Computed values

Task: estimate the r2SCAN+rVV10 result for ordered K1.5Na0.5AgP [Pm].
Answer: m_h at 5° to [001] 1.7 m_0, hole mass along the b-axis 1.8 m_0 and m_h* (5° from a*) 3.8 m_0

Task: estimate the r2SCAN+rVV10 with HSE06 band edges result for the Ag (100)/Ba3P14 (011) contact (remark: this method failed a lab check: a barrier's change between two metals on one substrate).
Answer: electron Schottky barrier 0.797 eV and hole Schottky barrier 1.64 eV

Task: estimate the r2SCAN+rVV10 result for melt-quenched amorphous Si0.361C0.41N0.229:H (17 at.% H, 2.119 g/cm3) (remark: a learned potential made the glass; this method failed its lab check; its conductivities tend to be low).
Answer: thermal conductivity at 600 K from Allen-Feldman theory 0.982 W/m·K

Q: What does r2SCAN with spin–orbit coupling give for p-type conduction in SrCaLaBiO6 [Pc] (remark: The holes are so heavy that they may hop rather than move in bands, which the calculation assumes)?
A: The (S²σ/τ)_max at T = 300 K is 12 ×10¹⁰ W/(m K² s) and the (S²σ/τ)_max at T = 600 K is 14 ×10¹⁰ W/(m K² s).

Q: What does r2SCAN+U+rVV10 give for the rubidium mercury titanium bromide RbHg2TiBr8 [P-1]?
A: The computed energy band gap is 1.55 eV.

Task: estimate the r2SCAN+rVV10 result for the rubidium silver titanium chloride RbAgTiCl6 [P312].
Answer: m_h* (ab plane) 7.8 m_0 and c-axis hole mass m_h,c 30 m_0

Task: estimate the HSE06+D3 result for CrO2Cl2 [P21].
Answer: computed min. direct gap 3.708 eV

Q: What does r²SCAN give for Li2Pt8Cu5 [P2/m]?
A: The ΔE_f is -0.29 eV atom⁻¹.

Task: estimate the HSE result for NdScO3 [Pnma] (remark: 4f levels left out).
Answer: computed energy band gap 6.15 eV
Experimentally, NdScO3 (Pnma) has a band gap of 5.52 eV (film, ellipsometry).

Q: What does r²SCAN give for Cs3Ag2F9 [P-3m1]?
A: The conduction-band effective mass parallel to the ab plane is 2.4 m_0.

Task: estimate the r²SCAN result for the gold indium antimonide Au5InSb2 [P21/m].
Answer: Fermi-level DOS including spin-orbit effects 0.30 per eV per atom

Task: estimate the r²SCAN result for La2Sb2O7 [P1].
Answer: stiffness coefficient c44 52.5 GPa, stiffness coefficient c55 53.8 GPa, stiffness coefficient c66 57.5 GPa, stiffness coefficient c14 -2.3 GPa, stiffness coefficient c15 -7.6 GPa and stiffness coefficient c16 -2.9 GPa